Calculated properties

| Compound | Space group | Case | Functional | Remark | Maximum zone-center phonon frequency (no LO-TO splitting) [1/cm] | expt. |
|---|---|---|---|---|---|---|
| AuAsO3 | C2/m | - | SevenNet-l3i5 (machine-learned potential) | without LO-TO splitting | 667 | - |
| YCrF6 | R-3 | (0001) in-plane biaxial strain of -3% | GGA-PBEsol | without LO-TO splitting | 628 | - |
| Sc3NiCu2 | Cmmm | P = 2 GPa | r²SCAN | without LO-TO splitting | 249 | - |
| KMgBi | P4/nmm | at 4 GPa | PET-MAD-S 1.6 (machine-learned potential) | without LO-TO splitting | 294 | - |
| L21 MnCo2Al | - | +2.4% biaxial strain in (111), no Poisson relaxation | GGA-PBEsol | without LO-TO splitting | 348 | - |
| FePdNi | Ama2 | - | PET-OMat-S (machine-learned potential) | without LO-TO splitting | 242 | - |
| ZnWO4 | P2/c | -1% uniaxial strain parallel to [010] | GGA-PBEsol | without LO-TO splitting | 882 | unstrained ZnWO4 (wolframite, P2/c): highest zone-centre phonon = 906.9 cm⁻¹ (highest Raman-active mode (Ag); infrared modes not listed, Raman spectroscopy) |
| PbTiO3 | P21/m | - | r²SCAN+rVV10 | has imaginary modes; without LO-TO splitting | 726 | PbTiO3 (tetragonal perovskite, P4mm): highest zone-centre phonon = 626.8 cm⁻¹ (ceramic, 300 K, unpolarised Raman) |